Computed values

When In₃S₄ in No. 227 is calculated with r2SCAN, from the Fermi surface, the mean plasma frequency is 3.55 eV.
When Ti3S4 in P-3m1 is calculated with r2SCAN, from the Fermi surface, the mean plasma frequency is 2.17 eV.
We ran r2SCAN, from the Fermi surface on TiTe₃ (titanium tritelluride) in No. 11 and found that its mean plasma frequency is 3.90 eV.
When ZrCoGe₂ in No. 63 is calculated with r2SCAN+rVV10, from the Fermi surface, the mean plasma frequency is 3.99 eV.
We ran r2SCAN+rVV10, from the Fermi surface on GaSn₂Ge₂ in No. 82 and found that its mean plasma frequency is 7.52 eV.
We ran r2SCAN, from the Fermi surface on TaS (tantalum monosulfide) in No. 187 and found that its mean plasma frequency is 6.91 eV.
In the lab, TaC (Fm-3m) shows a plasma energy of 7.9 eV (fit to optical phase data). When TaC in P63/mmc is calculated with PBEsol, from the Fermi surface, the mean plasma frequency is 3.19 eV.
We ran r2SCAN, from the Fermi surface on VFeCo2 in P4/mmm and found that its mean plasma frequency is 4.78 eV.
When AcPd₂Ge₂ in No. 15 is calculated with r2SCAN, from the Fermi surface, the mean plasma frequency is 3.49 eV.
We ran r2SCAN+rVV10, from the Fermi surface on TaAu₂ in No. 63 and found that its mean plasma frequency is 3.94 eV.